Calculations on BaO₂Pb₂S [No. 11] with r2SCAN+rVV10 yield a CBM effective mass of 0.61 m₀. Calculations on Y3Zr2NbN6 [C2/m] with r²SCAN yield a ⟨V_Bader⟩(Y) of 12.6 Å^3, a ⟨V_Bader⟩(Zr) of 11.3 Å^3, a ⟨V_Bader⟩(Nb) of 12.5 Å^3 and a ⟨V_Bader⟩(N) of 13.6 Å^3. Calculations on calcium tungstate [No. 88] (using the r²SCAN-relaxed structure) with HSE06 with spin-orbit coupling yield a calculated minimum direct band gap of 5.67 eV. Calculations on ZrSe3 [P21/m] (at 300 K) with r2SCAN+rVV10 yield a 3rd-order/2nd-order force ratio in percent for thermal displacements with classical statistics of 18, a four-phonon percentage of the total scattering rate of heat-carrying phonons of 14 and a percentage contribution of tunneling to thermal conductivity of 2. Calculations on Nb3W on amorphous Al2O3 with r²SCAN (remark: a learned potential made the glass; this method failed a lab check: effective work function on HfO₂) yield a gate electrode EWF of 3.864 eV. Calculations on Al₃B₄CaO₁₂ [No. 155] with r²SCAN yield a bulk modulus B of 183 GPa. With HSE06 + spin-orbit coupling, we obtain for AuCsTe [No. 51] a Seebeck coefficient S of the undoped material at 900 K of -543 uV/K. With r2SCAN+rVV10, we obtain for C₄H₁₂F₆N₂Si [No. 15] an n-type DOS effective mass of 1.2 m₀, an effective density of states in the conduction band at room temperature of 3.3e+19 per cm³, a gap to the next-higher conduction band of 0.66 eV, an effective hole mass for density of states calculations of 39 m₀, an effective density of states for holes at room temperature of 6e+21 per cm³ and a splitting of the top two valence bands of 0.00 eV. Calculations on a free-standing 2D crystal of MoSeTe [No. 58] (2 monolayers) with HSE06+D3 yield a cleavage energy Ecl of 0.36 J/m^2. With r2SCAN+rVV10, we obtain for H₅NNa₂ [No. 8] an atomic volume of 11.8 Å³/atom. Calculations on Cl₁₂Li₂Pb₅ [No. 12] with HSE yield a calculated minimum direct band gap of 4.08 eV and a calculated energy gap including spin-orbit interaction of 3.10 eV. With r2SCAN+rVV10, we obtain for CoTi₂ [No. 139] (P = 2 GPa) an atomic volume of 14.1 Å³/atom. Experimentally, CoTi2 (Fd-3m) at ambient pressure has a volume of 12.70 Å³/atom (diffraction). With r2SCAN+U, we obtain for CoLi₂O₈W₂ [No. 2] an energy above hull (E_hull) of 0.0 meV atom⁻¹ and a density of 6.95 g/cm^3. Calculations on La3O4I [P4/mmm] with PET-MAD-S 1.6 (machine-learned potential) yield a frequency of the lowest Γ-point optical mode (negative values denote imaginary frequencies) of 52.67 1/cm. With HSE, we obtain for Mn₃Nb₂V [No. 123] an atomic volume of 13.3 Å³/atom. Calculations on gadolinium scandate [No. 62] with r2SCAN shifted to the HSE06 gap yield a direct optical absorption onset E_onset at 1 μm⁻¹ of 6.29 eV, a calculated absorption onset energy minus bandgap of 0.10 eV, a direct optical absorption onset E_onset at 10 μm⁻¹ of 6.50 eV, a direct-transition absorption coefficient α(589 nm) of 0.00 per μm and an ideal solar cell efficiency for a 0.5 μm thick absorber with direct absorption only of 0.0 %. With revTPSS, we obtain for ordered In₀.₅Ga₀.₅Te [No. 8] (remark: doubtful: it includes the strain energy of another functional's geometry) an enthalpy of formation of -0.25 eV atom⁻¹. With r²SCAN, we obtain for Ge₅KY₄ [No. 63] a density of 5.17 g/cm^3, an E_compound − E_competing phases of 51 meV atom⁻¹, a cohesive energy (E_coh) of 4.46 eV atom⁻¹ and a total DOS at the Fermi energy of 0.47 per eV per atom. With r2SCAN+rVV10, we obtain for trirutile-type Bi₂MgO₆(101) covered by monoclinic Ta₂O₅(100) a separation work of 1.61 J/m^2, a shortest interfacial contact distance of 2.09 Å and an interface dipole of 1.05 eV. With r²SCAN, we obtain for BaPdSr₄ [No. 15] a stiffness coefficient c44 of 10.1 GPa, a stiffness coefficient c55 of 10.7 GPa, a stiffness coefficient c66 of 7.1 GPa, a stiffness coefficient c15 of -0.8 GPa, a stiffness coefficient c25 of 1.4 GPa and a stiffness coefficient c35 of -1.5 GPa. With r2SCAN + spin-orbit coupling, we obtain for lead iodate [No. 60] a valence-band spin-splitting energy of 0.00 meV, an α (VB spin splitting) of 0.00 eV Å, a conduction band spin-splitting energy of 0.00 meV and a spin-splitting coefficient αCB of 0.00 eV Å. With r²SCAN, we obtain for SrSn2Ge2 [P-3m1] a volume-specific absorption cross-section σ_abs/V of a small sphere in H₂O (400–700 nm) of 9.9 μm²/μm³ and a volume-specific absorption cross-section σ_abs/V of a small sphere in H₂O (700–1350 nm) of 2.9 μm²/μm³. Calculations on S₂Sc₂Y [No. 166] with r²SCAN yield an Y 4d electron count per atom (filled states) of 2.3, a Sc 3d electron count per atom (filled states) of 1.9, a mean energy of the filled scandium 3d states measured from the Fermi level of -1.78 eV, a S 3p electron count per atom (filled states) of 4.7 and a mean energy of the filled sulfur 3p states measured from the Fermi level of -5.40 eV. Calculations on ordered MgGa₀.₅Al₀.₅ [No. 11] with r²SCAN yield a zz component of the Ga electric-field-gradient tensor in its principal axis system of 6.72 ×10²¹ V/m², an asymmetry parameter of the electric field gradient at Ga of 0.45, a magnitude of the Ga quadrupole coupling constant of 27.8 MHz, a highest nuclear quadrupole resonance frequency of gallium of 14.4 MHz, a zz component of the Al electric-field-gradient tensor in its principal axis system of 2.10 ×10²¹ V/m² and an asymmetry parameter of the electric field gradient at Al of 0.03. With HSEsol, we obtain for ZnIn3AsTe4 [P1] a calculated bandgap energy of 1.33 eV. Calculations on wurtz-stannite AgCd₂GaS₄(100) covered by cubic TaC(100) with r2SCAN+rVV10 (remark: this method failed a lab check: work of separation) yield a separation work of 0.81 J/m^2. With r²SCAN, we obtain for LaSn [No. 62] a modulus of rigidity of 34 GPa and an elastic modulus (E) of 86 GPa. Calculations on GePt₂Te(010) [No. 26] with r2SCAN+rVV10 yield a surface formation energy of 0.48 J/m^2. Calculations on magnesium selenide(011̄2) [No. 160] (terminated by a half layer of Mg, with Se beneath, from the bulk band edges) with HSE yield a VBM depth below vacuum of 7.64 eV. Calculations on GdPd₅ [No. 65] with r²SCAN (remark: the magnetic order is undecided) yield a largest atom-resolved magnetic moment of 7.01 Bohr magnetons, a Js of 0.82 T, an abs((N_↑ − N_↓)/(N_↑ + N_↓)) at EF of 9 % and an E(lowest non-FM order) − E(FM) of 0.0 meV per magnetic atom. Calculations on Ba5Zn6 [P-6m2] with r²SCAN yield an atomic volume of 31.0 Å³/atom. With HSE, we obtain for Br₆CaTiTl [No. 15] a calculated minimum direct band gap of 2.49 eV and a calculated energy gap including spin-orbit interaction of 2.47 eV.